[B3LYP] inverse spinel CoGa2O4 in Imma, lattice parameters and atomic positions from r2SCAN+U: computed direct band gap = 2.87 eV
[r²SCAN] NdSF in P4/nmm, at 300 K: median phonon mean free path for heat conduction = 27 nm, median heat-carrier speed = 2.8 km s⁻¹, median relaxation time τ of the heat carriers = 8.8 ps
[HSE] Sc6TeO12 in R-3, O self-interstitial: (2+/1+) defect level above the top of the valence band = 0.60 eV, (2+/1+) defect level below the bottom of the conduction band = 4.80 eV, (1+/0) defect level above the top of the valence band = 1.22 eV, (1+/0) defect level below the bottom of the conduction band = 4.18 eV, (0/2-) defect level above the top of the valence band = 2.71 eV, (0/2-) defect level below the bottom of the conduction band = 2.70 eV
[r²SCAN+rVV10] Na2UO4 in P4/mmm: atomic volume = 16.9 Å³ per atom [lab value: Na2UO4 (Pccn): volume = 14.49 Å³/atom (diffraction)]
[r²SCAN] RuRh2Ga4 in I4/mmm: reflectivity (450 nm) = 54 %, reflectivity (550 nm) = 55 %, reflectivity (633 nm) = 54 %, reflectivity (650 nm) = 54 %
[r²SCAN] ordered BaAu2Sn0.5Ge1.5 in P-4m2: Sn 5p electron count per atom (filled states) = 2.9, centroid of the occupied Sn 5p PDOS (E_F = 0) = -3.04 eV, Ge 4s electron count per atom (filled states) = 1.7, centroid of the occupied Ge 4s PDOS (E_F = 0) = -8.30 eV, Ge 4p electron count per atom (filled states) = 3.2, centroid of the occupied Ge 4p PDOS (E_F = 0) = -2.92 eV
[r²SCAN+rVV10 with HSE06 band edges] Pnma YF3(010) on Fd-3m La2Hf2O7(110): E_v(YF3) - E_v(La2Hf2O7) = -3.37 eV, E_c(YF3) - E_c(La2Hf2O7) = 1.04 eV
[r²SCAN] La2MgAl7 in P-4m2: real part ε_1 of the complex permittivity for 633 nm light = -2.0, ε″(633 nm) = 27
[r²SCAN+rVV10] Ni5SiTe2 in I4/mmm: Drude plasma frequency = 3.41 eV, √⟨v_F²⟩ = 3.74 ×10⁵ m/s, ρλ = 17.7 ×10⁻¹⁶ Ω m², minimum plasma energy ħω_p = 1.31 eV, Drude plasma energy (maximum over directions) = 4.07 eV, resistivity scaling figure of merit ρλ for the best axis = 12.7 ×10⁻¹⁶ Ω m²
[r²SCAN] ordered Mg0.5Zn0.5ZrRh2 in R-3m: computed band gap = 0.00 eV
[r²SCAN + spin-orbit coupling] Ba3Lu4O9 in R3, electrons: absolute Seebeck coefficient S(T = 600 K) at doping level N = 1e+18 cm⁻³ = -607 μV K⁻¹, absolute Seebeck coefficient S(T = 600 K) at doping level N = 1e+19 cm⁻³ = -412 μV K⁻¹, absolute Seebeck coefficient S(T = 600 K) at doping level N = 1e+20 cm⁻³ = -239 μV K⁻¹, absolute Seebeck coefficient S(T = 600 K) at doping level N = 1e+21 cm⁻³ = -122 μV K⁻¹
[r²SCAN] YRh2GaGe in I4mm: elastic stiffness C11 = 217 GPa, elastic stiffness C12 = 112 GPa, elastic stiffness C13 = 92.3 GPa, elastic stiffness C33 = 222 GPa, elastic stiffness C44 = 63.5 GPa, elastic stiffness C66 = 95.4 GPa